Computed values

| Formula | Symmetry | System | Functional | Remark | Minimum direct band gap E$_{g}$ (G0W0 on r2SCAN) [eV] | Offset of the smallest direct gap above the band gap in G0W0 starting from r2SCAN [eV] | experiment |
|---|---|---|---|---|---|---|---|
| trigonal BaSb$_{2}$O$_{6}$ | P$\bar{3}$1m, No. 162 | start: r²SCAN | G0W0 from r²SCAN | - | 5.88 | 0.12 | - |
| tetragonal Ru$_{2}$Ge$_{3}$ | - | - | G0W0 from r²SCAN | - | 0.79 | 0.00 | band gap = 0.34 eV (tetragonal (high-temperature), high-temperature phase, from resistivity, resistivity vs temperature) |
| tetragonal Tl$_{2}$HgSnSe$_{4}$ | I$\bar{4}$2m, No. 121 | start: r²SCAN | G0W0 from r²SCAN | - | 1.54 | 0.08 | band gap = 1.26 eV |
| triclinic TlDy$_{15}$O$_{23}$(O$_{2}$) | P1, No. 1 | start: r²SCAN | G0W0 from r²SCAN | 4f levels left out | 4.78 | 0.08 | - |
| CdGa2SiN4 | R-3 | start: r²SCAN | G0W0 from r²SCAN | - | 3.38 | 0.02 | - |